{"compound": "ThMnCoP2", "space_group": "I4/mmm", "system": "double counting: fixed, kelvin: 600", "method": "PBEsol+DMFT at 600 K with a fixed double counting", "magnetic-ion contribution to the states at the poorer edge of the DMFT gap (0 if there is no gap or a wide band sets it) [%]": 0.0}
{"compound": "MnFe3Co2", "space_group": "P-3m1", "method": "r2SCAN", "net spin moment [μB per atom]": 2.48}
{"compound": "δ-AuSn", "space_group": "P63/mmc", "method": "PBE", "atomic volume [A^3/atom]": 23.9, "observed": "volume = 22.35 Å³/atom (diffraction)"}
{"compound": "chalcopyrite silver aluminum diselenide", "space_group": "I-42d", "method": "r2SCAN+rVV10 with independent particles and r2SCAN+rVV10's gap", "high-frequency dielectric constant ε∞ in the independent-particle approximation": 6.44, "variation of the optical absorption onset with polarisation [eV]": 0.27}
{"compound": "GeSbAsSe4", "space_group": "R3m", "method": "r2SCAN+rVV10", "effective mass of electrons [m_0]": 0.26}
{"compound": "PbCl2·2H2O", "space_group": "P21", "method": "r2SCAN+rVV10", "net spin moment [μB per atom]": 0.00}
{"compound": "ZnTe:P ([P] = 10^19.86 cm⁻³, growth temperature 1000 °C, anion share 0.5)", "method": "r2SCAN", "log₁₀ of the valence-band hole concentration in cm⁻³": 19.86, "log₁₀ of the charge carried by compensating defects in e per cm³": 14.05, "log₁₀(solubility/cm⁻³)": 20.16, "dopant chemical potential relative to saturation [eV]": -0.171}
{"compound": "NiAs-type SnCu", "system": "at 6 GPa", "method": "vdW-DF-cx", "average DOS within approximately ±0.2 eV of the Fermi level [states/eV per atom]": 0.298, "average electron speed at the Fermi level [10⁵ m/s]": 11.73}